Simulation summary

When K₂CuHCl₆ in P2₁/c, #14 is calculated with r2SCAN+rVV10, the mean atomic volume is 24.3 Å³ per atom.
We ran PET-MAD-S 1.6 (machine-learned potential) on InAlN₂ in P-4m2, #115 (at 6 GPa) and found that its mean atomic volume is 12.4 Å³ per atom.
When Nd₂AlO₃N in I4mm, #107 is calculated with DFT (r2SCAN), the mean atomic volume is 12.3 Å³ per atom. Experiment gives it a volume of 12.28 Å³/atom (diffraction).
When Co₄Pd₄Zn in I4/mmm, #139 is calculated with DFT (r2SCAN), the mean atomic volume is 13.2 Å³ per atom.
When CoPdBe in I4mm, #107 is calculated with DFT (r2SCAN), the mean atomic volume is 11.2 Å³ per atom.
When La₅Fe₂Au in I4/mcm, #140 is calculated with DFT (r2SCAN), the mean atomic volume is 28.1 Å³ per atom.
We ran DFT-PBEsol on ScNbO₄ in Cmmm, #65 (-1.6% uniaxial strain along [100]) and found that its mean atomic volume is 11.6 Å³ per atom.
When C₂₂H₁₀N₈PtS₈ in P-1, #2 is calculated with r2SCAN+rVV10, the mean atomic volume is 13.2 Å³ per atom.
When V₃Rh₂Pt in P4/mmm, #123 is calculated with DFT-PBEsol, the mean atomic volume is 13.4 Å³ per atom.
When Zr₂TaNb₅Se₁₂ in P1, #1 is calculated with hybrid DFT (HSE06), the mean atomic volume is 24.0 Å³ per atom.
When SrRh₂SiGe in I4mm, #107 is calculated with DFT (r2SCAN), the mean atomic volume is 18.5 Å³ per atom.
When Sr₂CuZn₄Ga₃ in P-4m2, #115 is calculated with DFT (r2SCAN), the mean atomic volume is 19.8 Å³ per atom.
We ran DFT (r2SCAN) on GdOsB₄ in Pbam, #55 and found that its mean atomic volume is 10.3 Å³ per atom.
We ran r2SCAN+D3(BJ)-ATM on SnIn6Te10 in R-3m and found that its mean atomic volume is 31.5 Å³ per atom.
When CdSc₂ZrO in P4/mmm, #123 is calculated with hybrid DFT (HSE06), the mean atomic volume is 17.5 Å³ per atom.
When ScMnNi in Imma is calculated with DFT (r2SCAN), the mean atomic volume is 15.0 Å³ per atom.
When Ga₃AlN₄ in P6₃mc, #186 is calculated with hybrid DFT (HSE06), the mean atomic volume is 11.1 Å³ per atom.
When Tl3Pu3HfTe8 in R-3m is calculated with r2SCAN+rVV10, the mean atomic volume is 36.5 Å³ per atom.
When Na₃MoO₄Cl in P4/nmm, #129 is calculated with DFT (LDA), the mean atomic volume is 15.4 Å³ per atom. Measurements on it find a volume of 16.66 Å³/atom (296 K, diffraction).
We ran DFT (r2SCAN) on Y₈MgNi₂Al in Imm2, #44 and found that its mean atomic volume is 26.0 Å³ per atom.
We ran optB86b-vdW+U on ScZr₂N₃ in P-3m1, #164 and found that its mean atomic volume is 11.8 Å³ per atom.
We ran DFT (r2SCAN) on CdZn2SSe2 in Imm2 and found that its mean atomic volume is 23.6 Å³ per atom.
We ran DFT (r2SCAN) on AgTl₂GaF₆ in P-3m1, #164 and found that its mean atomic volume is 18.3 Å³ per atom.
When Ti₃PdPt₂ZnIn₂ in Amm2, #38 is calculated with DFT (r2SCAN), the mean atomic volume is 16.6 Å³ per atom.
We ran hybrid DFT (HSE06) on Fe4Ir2GaGe in P-4m2 and found that its mean atomic volume is 13.4 Å³ per atom.
When KYO₂ in P6₃/mmc, #194 is calculated with SCAN+rVV10, the mean atomic volume is 15.8 Å³ per atom.
When NbCo2B4 in Immm is calculated with DFT (r2SCAN), the mean atomic volume is 8.4 Å³ per atom.
We ran MACE-MPA-0 (machine-learned potential) on TaV₂Si₆ in C222, #21 (at 2.5 GPa) and found that its mean atomic volume is 13.2 Å³ per atom.
We ran DFT (r2SCAN) on Sc₄Ni₃Zn in P4/mmm, #123 and found that its mean atomic volume is 16.3 Å³ per atom.
When BaNiPuS4 in P-1 is calculated with DFT (r2SCAN), the mean atomic volume is 23.6 Å³ per atom.
We ran HSE06+D3 on Ag₂BeSiTe₄ in I-42m, #121 and found that its mean atomic volume is 26.7 Å³ per atom.
When BiInF₄ in I4₁/amd, #141 is calculated with DFT (r2SCAN), the mean atomic volume is 17.2 Å³ per atom.